Computed values

Task: estimate the rev-vdW-DF2 result for a sheet of Sn2SSe in Amm2 (4 layers).
Answer: cleavage energy 0.51 J/m2

Q: What does PW91 give for Li2CN2 in I4/mmm (at 9 GPa)?
A: The volume is 10.3 Å³/atom.
In experiments on Li2CN2 (I4/mmm) at ambient pressure, the volume is 11.78 Å³/atom (diffraction).

Q: What does r2SCAN+U give for FeScO$_2$(OH)$_2$ in Cc, #9?
A: The energy above competing phases is 26 meV/atom.

Task: estimate the DFT-PBE result for Ti$_2$Mg in P6$_3$/mmc, #194 (in the unit cell of Ti$_2$Ga).
Answer: density of states within about 0.2 eV of the Fermi level 1.622 states/eV per atom and spin polarisation near the Fermi level -5.24 %

Task: estimate the DFT-PBEsol result for ScAuAl in P6$_3$mc, #186 (remark: without LO-TO splitting).
Answer: top optical phonon 331 cm-1

Task: estimate the HSE06@PBE result for Cs3Bi in Fm-3m.
Answer: theoretical smallest direct gap 1.210 eV

Q: What does r2SCAN+rVV10 give for the (001) KLu$_4$Au$_5$ surface in P4/mmm, #123?
A: The work function is 1.88 eV.

Q: What does PBE+D3 give for ordered Ga$_{0.5}$Al$_{0.5}$N in P3m1, #156?
A: The hole mass (harmonic mean over directions) is 0.635 m_e.